Computed values

compound  symmetry  system  theory  surface ionization energy [eV]  expt.
X1-gadolinium orthosilicate (100)  -  outermost layer O, subsurface Gd, O and SiO, from the bulk band edges  DFT (r2SCAN)  6.09  -
BaNi$_2$As$_2$O$_8$ (01$\bar{1}$2)  R$\bar{3}$  outermost layer O, subsurface Ni, from the bulk band edges  r²SCAN+U  6.96  -
CaLa8Sc7O24  P-1  (20-3) surface  DFT (r2SCAN)  5.80  -
ordered Mg$_{0.75}$Zn$_{0.25}$Te (110)  P$\bar{4}$3m  outermost layer Mg$_2$Te$_2$, subsurface MgZnTe$_2$, from the bulk band edges  hybrid DFT (HSE06)  6.11  -
bronze-phase titania (110)  -  outermost layer O, subsurface O and Ti, from the bulk band edges  DFT (r2SCAN)  7.78  TiO2 (P42/mnm): surface ionisation energy = 8 eV ((110) face)
GaKH$_2$ (001)  Cmcm  13.5 Å film  DFT-PBEsol  2.82  -
sulvanite-type copper tantalum sulfide (110)  P$\bar{4}$3m  outermost layer half a layer of Cu$_2$S$_2$, subsurface CuTaS$_2$, from the bulk band edges  DFT (r2SCAN)  4.96  -
BiSbTe$_3$ (10$\bar{1}$)  P2$_1$/m  outermost layer Te, subsurface Te and Sb, from the bulk band edges  r²SCAN+rVV10  5.03  -